Calculated properties

compound; space group; case; method; remark; theoretical band gap E_g [eV]; measured
enargite Cu3AsS4; -; -; DFT-HSE06; -; 0.94; band gap = 1.24 eV
orthorhombic SrLaAuTe2S; Cmcm, no. 63; -; DFT-HSE06; -; 1.43; -
rhombohedral InSbO2; R-3m, no. 166; -; DFT-HSE06; -; 0.00; -
triclinic K3Nd(C2O4)3·3H2O; P-1, no. 2; -; DFT-HSE06; 4f levels left out; 4.93; -
monoclinic K3CdO; Cm, no. 8; -; DFT-HSE06; -; 0.00; -
orthorhombic ordered PdSn0.5Si0.5; Pmc2_1, no. 26; -; DFT-r2SCAN; -; 0.00; -
hexagonal SrZnOS (strontium zinc oxysulfide); P6_3mc, no. 186; -; DFT-r2SCAN; -; 3.10; -
tetragonal Pt2AuAl; P4/mmm, no. 123; -; DFT-r2SCAN; -; 0.00; -
triclinic C20H20N4O6S2; P-1, no. 2; -; DFT-HSE06; -; 3.84; -
triclinic Cu3Pd(P2O7)2; P1, no. 1; -; DFT-HSE06; -; 2.99; -
GeS2; Pnma; -; r2SCAN+rVV10; -; 1.65; GeS2 (amorphous): optical gap = 3.07 eV
CaMgOS; Pca21; -; DFT-r2SCAN; -; 3.45; -
Na2(NH3)2B12H12; P-3m1; -; DFT-HSE06; -; 6.57; -
trigonal NbMo5; P-3m1, no. 164; -; DFT-r2SCAN; -; 0.00; -
tetragonal SrPdBN; P4/nmm, no. 129; -; DFT-HSE06; -; 0.23; -
Na2SnSe3; P21/c; -; DFT-HSE06; -; 2.29; -
orthorhombic La3Rh4Ge4; Immm, no. 71; -; AM05; -; 0.00; -
cubic CuV4Se8; F-43m, no. 216; -; DFT-r2SCAN; -; 0.00; -
orthorhombic TaWCo6; Pmm2, no. 25; -2% biaxial strain in the (001) plane; DFT-PBEsol; -; 0.00; -
monoclinic Cu8In7AlSe8S8; C2, no. 5; -; HSEsol; -; 1.20; -
tetragonal FrRb2Au3; P4/mmm, no. 123; -; DFT-HSE06; -; 0.56; -
orthorhombic WRuAl2; Amm2, no. 38; -; DFT-r2SCAN; -; 0.00; -
triclinic NaCu2ThCl8; P-1, no. 2; -; DFT-HSE06; -; 1.05; -
tetragonal CsAuBr3 perovskite; I4/mmm, no. 139; -2.4% biaxial strain in the (001) plane; HSE06@PBE; -; 0.77; unstrained CsAuBr3 (I4/mmm): band gap = 1.6 eV